First-principles data

| compound | space group | functional | result | experiment |
|---|---|---|---|---|
| scandium monogermanide (ScGe) | Cmcm | r²SCAN | Cv (T = 50 K) 9.8 J/(mol K); Cv (T = 100 K) 28.6 J/(mol K); Cv (T = 200 K) 42.6 J/(mol K); Cv (T = 298 K) 46.4 J/(mol K); Cv (T = 600 K) 49.0 J/(mol K); Cv (T = 1000 K) 49.6 J/(mol K) | - |
| Zr-Nb-Al compound ZrNbAl4 | F-43m | PBEsol+DMFT | coefficient of the T-linear term in the electronic heat capacity 5.172 mJ/(mol K²) | - |
| B1 burnt lime (CaO) | - | r²SCAN | 300 K volume 13.97 Å3/atom; density ρ at T = 300 K 3.33 g/cm^3; bulk modulus without zero-point or thermal effects 117 GPa; bulk modulus of elasticity at 0 K 114 GPa; bulk modulus of elasticity at 300 K 111 GPa; isobaric heat capacity at 300 K 42.8 J/(mol K) | volume = 13.97 Å³/atom (293 K, diffraction), density = 3.3 g/cm³ (lime, cubic), bulk modulus = 114.7 GPa (lime, 298 K, adiabatic, from single-crystal constants), heat capacity = 42 J/(mol K) (298.15 K, evaluated compilation) |
| Ba3Pd2Cu2 | C2/m | r²SCAN | ΔE_hull 45 meV atom⁻¹; cohesive energy (E_coh) 3.47 eV/atom; N(E_F) 0.33 per eV per atom; band value of the electronic specific heat coefficient 5.39 mJ/(mol K²); crystallographic density D_x 6.29 g/cm^3 | - |
| LaMgCo2 | Amm2 | r²SCAN | ΔE_hull 174 meV atom⁻¹; cohesive energy (E_coh) 3.67 eV/atom; N(E_F) 0.32 per eV per atom; band value of the electronic specific heat coefficient 3.04 mJ/(mol K²); crystallographic density D_x 5.80 g/cm^3 | - |
| Sr-Pt-Au compound Sr3PtAu | Cmmm | r²SCAN | ΔE_hull 104 meV atom⁻¹; cohesive energy (E_coh) 3.55 eV/atom; N(E_F) 0.38 per eV per atom; band value of the electronic specific heat coefficient 4.50 mJ/(mol K²); crystallographic density D_x 6.39 g/cm^3; formation energy per atom including spin-orbit coupling -0.618 eV/atom | - |
| indium gallium nitride InGa2N3 | Cc | r²SCAN | lattice vibrational entropy at 50 K 6.0 J/(mol K); lattice vibrational entropy at 100 K 26.4 J/(mol K); lattice vibrational entropy at 200 K 70.2 J/(mol K); lattice vibrational entropy at 298 K 109.2 J/(mol K); lattice vibrational entropy at 600 K 196.2 J/(mol K); lattice vibrational entropy at 1000 K 268.8 J/(mol K) | - |
| silver thallium sulfide AgTlS | Pnma | GGA-PBEsol | lowest zone-centre optic mode frequency (negative when imaginary) 23.75 cm-1; direction-averaged CLTE at 300 K 17.13 ×10⁻⁶ K⁻¹; thermodynamic Grüneisen parameter γ_th at 300 K 0.870; C_p at 300 K 73.26 J/(mol K); entropy at 298.15 K 151.56 J/(mol K) | standard entropy = 136.7 J/(mol K) (298 K, EMF) |
| MnPtAu6 | C2/m | r²SCAN | ΔE_hull 86 meV atom⁻¹; cohesive energy (E_coh) 3.79 eV/atom; N(E_F) 0.33 per eV per atom; band value of the electronic specific heat coefficient 6.16 mJ/(mol K²); crystallographic density D_x 17.57 g/cm^3; formation energy per atom including spin-orbit coupling -0.110 eV/atom | - |
| titanium nickel boride Ti2Ni21B6 | Fm-3m | r²SCAN | ΔE_hull 0.0 meV atom⁻¹; cohesive energy (E_coh) 5.33 eV/atom; N(E_F) 0.68 per eV per atom; band value of the electronic specific heat coefficient 46.1 mJ/(mol K²); crystallographic density D_x 8.26 g/cm^3 | - |
| UIrGa5 | P4/mmm | r²SCAN | ΔE_hull 0.0 meV atom⁻¹; cohesive energy (E_coh) 4.36 eV/atom; N(E_F) 0.18 per eV per atom; band value of the electronic specific heat coefficient 2.94 mJ/(mol K²); crystallographic density D_x 10.23 g/cm^3; formation energy per atom including spin-orbit coupling -0.539 eV/atom | - |
| CsClO4 | Pnma | a learned potential, harmonic, at constant volume, on a structure that the potential relaxed and DFT didn't | lattice specific heat C_v at 298 K (harmonic phonons, ML potential) 102.0 J/(mol K) | heat capacity = 108.3 J/(mol K) (298.15 K, evaluated compilation) |